Computed values

We ran HSE06+D3(BJ) on BiAs7S12 (Pm, No. 6) ((010) in-plane biaxial strain of +1.6%, no out-of-plane cell relaxation) and found that its calculated E_gap is 1.59 eV.
When CsBe4As3 (P4/mmm, No. 123) is calculated with RS-DDH, the calculated E_gap is 1.13 eV.
When FeRhSbO6 (P-31c, No. 163) is calculated with HSE06, the calculated E_gap is 0.76 eV.
We ran r2SCAN on Y4Ru3Rh (P4/mmm) and found that its calculated E_gap is 0.00 eV.
When TlInI2 (Amm2, No. 38) is calculated with HSE06, the calculated E_gap is 1.96 eV.
When MgZnPoTe (Cc) is calculated with DSH, the calculated E_gap is 2.28 eV.
When NaPrFeH6 (P3m1, No. 156) is calculated with r2SCAN (remark: 4f levels left out), the calculated E_gap is 1.21 eV.
When BeAlH5 (P21, No. 4) is calculated with HSE06, the calculated E_gap is 4.78 eV.
We ran PBEsol+SOC on Cs2MoOBr5 (I4mm, No. 107) and found that its calculated E_gap is 0.57 eV.
We ran HSE06 on La2Au (R-3m) and found that its calculated E_gap is 0.00 eV.
In experiments on ZnGeP2 (I-42d), the band gap is 2.1 eV (single crystal, 300 K). We ran HSE06 on chalcopyrite ZnGeP2 (I-42d) and found that its calculated E_gap is 1.89 eV.
We ran HSE06 on Si4B6O17 (C2, No. 5) and found that its calculated E_gap is 7.17 eV.
We ran r2SCAN on LiMgTa2HO4 (P-6c2, No. 188) and found that its calculated E_gap is 2.06 eV.
As measured, Cu2GeS3 (Cc) has a band gap of 1.65 eV (powder, 295 K, quantum-efficiency edge). We ran HSE06 on Cu2GeS3 (Imm2, No. 44) (remark: doubtful) and found that its calculated E_gap is 0.65 eV.
Measurements on LiZnP (F-43m) find a band gap of 2.04 eV (half-Heusler). We ran DD-r2SCANH with spin-orbit coupling on LiZnP (F-43m, No. 216) (at the r2SCAN geometry) and found that its calculated E_gap is 2.08 eV.
In experiments on GaPO4 (P3121), the band gap is 7.1 eV. We ran GW (G₀W₀@r2SCAN) on GaPO4 (C2221) and found that its calculated E_gap is 8.38 eV.
When RbY2CuS4 (Cmcm) is calculated with HSE06, the calculated E_gap is 1.98 eV.
We ran HSE06 on Mg2(CH2O2N)(BO3) (Ama2, No. 40) and found that its calculated E_gap is 6.12 eV.
When Cr4Zn (I4/m, No. 87) is calculated with HSE06, the calculated E_gap is 0.00 eV.
We ran r2SCAN on V2MoMn (P4/mmm, No. 123) and found that its calculated E_gap is 0.00 eV.
When Ga2O3 (C2/m) is measured, the band gap is 4.98 eV. When Ga2O3 (Cmc21, No. 36) is calculated with r2SCAN, the calculated E_gap is 3.18 eV.
When orthorhombic BaSiO3 ((001) plane strained biaxially by +2.4%) is calculated with SCAN0, the calculated E_gap is 7.25 eV.
When TlPd2F5 (Imma) is calculated with HSE06, the calculated E_gap is 2.35 eV.
When bulk GaAs0.5Sb0.5 (alloy, F-43m) is measured, the band gap is 0.81 eV. When the ordered GaAs0.5Sb0.5(100) surface (Pmn21, No. 31) (8.3 Å thick layer) is calculated with HISS, the calculated E_gap is 1.61 eV.
When C4H6Te2 (Fdd2, No. 43) is calculated with HSE06+D3(BJ), the calculated E_gap is 3.38 eV.
When ScCo3B (Pm-3m, No. 221) is calculated with r2SCAN, the calculated E_gap is 0.00 eV.
Experimentally, Ag2CdGeS4 (Pna21) has a band gap of 2.32 eV (UV/vis/NIR diffuse reflectance). We ran HSE06 on wurtz-stannite Ag2CdGeS4 and found that its calculated E_gap is 1.76 eV.
When Y2SeSF2 (P2/m) (1 + 1 superlattice) is calculated with HSE06, the calculated E_gap is 3.50 eV.
When ZrMo3Se2Te6 (P3m1, No. 156) is calculated with rev-vdW-DF2, the calculated E_gap is 0.00 eV.
Experimentally, Zn3P2S8 (P-4n2) has a band gap of 3.12 eV (optical). We ran QSGW on Zn3P2S8 (P-4n2, No. 118) (at the r2SCAN geometry) and found that its calculated E_gap is 4.70 eV.
When CdHgZn3Se5 (R3m, No. 160) is calculated with r2SCAN-L, the calculated E_gap is 0.48 eV.
We ran HSE06 on NaP3 (I4/mcm, No. 140) and found that its calculated E_gap is 0.91 eV.